Calculations on monoclinic Ba₆O₃NF₂ (space group C2/m) with DFT-r2SCAN yield a C46 of 7.1 GPa.

Calculations on monoclinic CoCa₂SrF₈ (space group P2/m) with r²SCAN+U yield a formation energy of -3.7 eV/atom.

With MACE-MPA-0 (machine-learned potential), we obtain for hexagonal Co₂La₂I (space group P6̄m2) a formation energy of -0.7 eV/atom.

With r²SCAN+rVV10 with HSE06 band edges, we obtain for N_Se in tetragonal SiSe₂ (space group I4̄2d) (remark: further charges may be stable) a PL FWHM (300 K, electron capture, initial charge 0) of 0.35 eV.

Calculations on tetragonal AuPt₂Ni (space group P4/mmm) with DFT-r2SCAN yield a Fermi-level DOS including spin-orbit effects of 0.68 per eV per atom.

Calculations on TbNiC2 (space group Amm2) with DFT-r2SCAN yield an Im ε_inter at ħω = 0.5 eV of 3.8, an Im ε_inter at ħω = 0.75 eV of 4.5, an Im ε_inter at ħω = 1 eV of 5.3, an Im ε_inter at ħω = 1.25 eV of 6.7, an Im ε_inter at ħω = 1.5 eV of 11 and an Im ε_inter at ħω = 2 eV of 17.

Calculations on hexagonal CoMnGe (space group P6₃/mmc) ((101̄0) biaxial strain, ε∥ = +2.4%, ε⊥ = 0) with DFT-PBEsol yield a magnetic moment per atom of 1.0 μB/atom. As measured, CoMnGe (hexagonal Ni2In-type, P63/mmc) has a saturation moment per atom of 0.9267 μB (literature measurement).

Calculations on Ga4Al2N4SbP (space group Cm) with optB86b-vdW (remark: doubtful: it includes the strain energy of another functional's geometry) yield a formation energy of -0.4 eV/atom.

With DFT-r2SCAN, we obtain for rhombohedral Hf₂SbAs (space group R3m) (remark: metallic, and in good metals electrons carry most of the heat) a ratio of bulk to shear moduli (K/G) of 1.83, a speed of sound (longitudinal) of 4.42 km s⁻¹, a shear-wave speed cs of 2.48 km s⁻¹, a Debye-averaged speed of sound of 2.76 km s⁻¹, a Debye temperature θD of 295 K and a κph,min of 0.67 W/m-K.

Calculations on the (10-10) surface of ScPd2Ga (space group P63/mmc) (11.1 Å film) with HSE12s yield a work function φ of 3.7 eV.

With DFT-r2SCAN, we obtain for tetragonal MoSnO₄ (space group I4₁md) a Fermi-level DOS including spin-orbit effects of 0.12 per eV per atom.

Calculations on monoclinic NiK₂Cl₂F₂ (space group C2/m) with r²SCAN+U shifted to the HSE06 gap yield an energy at which direct absorption first reaches 1 per micrometre of 5.36 eV, a calculated onset energy in excess of the band gap Eg of 0.44 eV, an energy at which direct absorption first reaches 10 per micrometre of 5.54 eV, an α at 589 nm (direct transitions only) of 0.00 per μm and an ideal solar cell efficiency for a 0.5 μm thick absorber with direct absorption only of 0.0 %.